Task: estimate the r2SCAN + spin-orbit coupling result for BaPdAs2 (barium palladium arsenide) (Cmcm) (remark: The undoped crystal's own electrons and holes change the coefficient by 10 μV/K or more up to 10²¹ per cm³ at 300 K, up to 10²¹ at 600 K and up to 10²¹ at 900 K, and the second set's often at heavier doping and lower temperature too. Those values, of which some even have their sign reversed, hang on the overlap, and on giving electrons and holes the same relaxation time. r2SCAN can close a real gap).
Answer: undoped a-axis Seebeck coefficient at 300 K 19 μV K⁻¹, undoped a-axis Seebeck coefficient at 600 K 24 μV K⁻¹, undoped a-axis Seebeck coefficient at 900 K 19 μV K⁻¹, Seebeck tensor component S_bb at 600 K without doping -11 μV K⁻¹ and Seebeck tensor component S_bb at 900 K without doping -11 μV K⁻¹

Task: estimate the PBEsol+D3(BJ) result for Mg2Hg3Se3Te2 (R3m) (-1.5% biaxial strain in the (0001) plane).
Answer: volume 29.1 Å3/atom

Q: What does hybrid DFT (HSE06) give for BiGaO6Te (P312)?
A: The calculated E_g^dir is 3.83 eV, the calculated SOC-corrected band gap is 3.02 eV, the crystallographic density D_x is 7.24 g/cm3 and the energy above the convex hull of competing phases is -34 meV per atom.
In experiments on BiGaO6Te (P312), the band gap is 3.49 eV (298 K, UV-vis diffuse reflectance).

Task: estimate the DFT (LDA) result for PdCuGa2 (Fm-3m).
Answer: min. optical phonon freq. at Γ (imag. as negative) 108.7 cm-1

Task: estimate the hybrid DFT (HSE06) result for Cr4O9P2 (P2_1/c).
Answer: size of the largest magnetic moment inside any chromium atomic sphere 3.14 μ_B

Task: estimate the ensemble Monte Carlo (on r2SCAN's valleys corrected by HSE06) result for AgHgInS3 (silver mercury indium sulfide) (C222_1) (bands: hse06, direction: fastest, kelvin: 300, field: 100, length: 50).
Answer: electron peak velocity v_peak 1.90 10⁷ cm/s, field E at which electron v_d reaches 90% of v_max 25 kV/cm, electric field at peak electron drift velocity 34 kV/cm, electron velocity roll-off from the peak field E_p to 2E_p 31 %, transient electron drift velocity averaged over the initial 50 nm at 100 kV/cm 3.29 10⁷ cm/s and μ_e along the field (Monte Carlo) 830 cm2/V·s

Task: estimate the r2SCAN+rVV10 result for SrCaZnSbP (Cmc21).
Answer: B/G ratio 1.47, compressional wave velocity 4.50 km/s, shear sound velocity 2.68 km/s, Debye velocity 2.97 km/s, Debye temperature T_D 294 K and amorphous limit of the lattice thermal conductivity 0.61 W/m-K

Q: What does r2SCAN with HSE06 band edges give for a H interstitial (H_i) in LiMg4Os2H13 (lithium magnesium osmium hydride) (P6_3/mmc) (in equilibrium with the phases into which the crystal would decompose)?
A: The defect formation energy with E_F halfway between the VBM and CBM is 0.85 eV.

Q: What does DFT (r2SCAN) give for intermetallic Mg4Pd3Sn8 (P-4m2)?
A: The Pd 4d PDOS at E_F (states/eV/Pd atom) is 0.22, the Sn 5s PDOS at E_F (states/eV/Sn atom) is 0.074 and the Sn 5p PDOS at E_F (states/eV/Sn atom) is 0.53.

Task: estimate the GW (G0W0@r2SCAN) result for CdCu2S2Se2Si (C2).
Answer: Z factor at the valence band edge 0.72 and spectral weight of the quasiparticle peak at the CBM 0.79

Task: estimate the PET-MAD-S 1.6 (machine-learned potential) result for intermetallic ZrNbAl4 (F-43m).
Answer: volume 16.5 Å3/atom

Task: estimate the r2SCAN+U result for Sr2Mn2O5 (Pbam).
Answer: Bader partial charge averaged over Sr sites 1.60 e, Bader partial charge averaged over Mn sites 1.73 e and Bader partial charge averaged over O sites -1.33 e